Task: estimate the vdW-DF3-opt2 result for NaSmP₂S₆ in P2₁/c.
Answer: lattice constant a 11.526 Å, lattice constant b 7.294 Å, lattice constant c 11.007 Å and cell angle β 111.66 degrees

Task: estimate the r2SCAN result for CuPN₂ in I4̄2d (-2.4% biaxial strain in the (110) plane).
Answer: lattice constant a 4.455 Å, lattice constant c 7.508 Å, density 5.468 g/cm³, mean distance to the nearest neighbour 1.735 Å, shortest distance from P to its first shell of neighbours 1.633 Å and longest distance from P to its first shell of neighbours 1.639 Å
Measurements on unstrained CuPN2 (I-42d) find a = 4.503, c = 7.616 Å (powder X-ray diffraction).

Q: What does r2SCAN+rVV10 give for ZrW₂S₅Se in Cm (+0.75% biaxial strain in the (001) plane)?
A: The lattice constant a is 13.62 Å, the lattice constant b is 3.363 Å, the lattice constant c is 8.586 Å, the density is 6.288 g/cm³, the mean distance to the nearest neighbour is 2.458 Å and the shortest distance from W to its first shell of neighbours is 2.384 Å.

Task: estimate the r2SCAN+U result for BaCuB2O5 in C2.
Answer: lattice constant a 6.468 Å, lattice constant b 9.171 Å, lattice constant c 4.016 Å and cell angle β 96.37 degrees
As measured, BaCuB2O5 (C2) has a = 6.485, b = 9.165, c = 3.971 Å (on the paper's own axes).

Q: What does PBEsol give for Mn(Ti) in TiCuAl₅ in R3m (1 in 4)?
A: The lattice constant a is 2.801 Å, the lattice constant c is 47.02 Å, the mean distance from the doped site to its 12 nearest neighbours is 2.733 Å and the change in volume per atom is -1.501 %.

Q: What does MS2 give for anatase titanium dioxide in I4₁/amd?
A: The lattice constant a is 3.781 Å and the lattice constant c is 9.583 Å.
When it is measured, a = 3.784, c = 9.515 Å (anatase).

Task: estimate the HSE06 result for Cs₂Rh₂NiS₄ in Cmme.
Answer: lattice constant a 9.958 Å, lattice constant b 15.17 Å, lattice constant c 6.123 Å, density 4.730 g/cm³, mean distance to the nearest neighbour 2.504 Å and shortest distance from Cs to its first shell of neighbours 3.397 Å

Task: estimate the r2SCAN result for Sn₃Ge₂C in I4̄m2.
Answer: lattice constant a 4.070 Å, lattice constant c 17.43 Å, density 5.905 g/cm³, mean distance to the nearest neighbour 2.463 Å, shortest distance from Sn to its first shell of neighbours 2.336 Å and longest distance from Sn to its first shell of neighbours 2.595 Å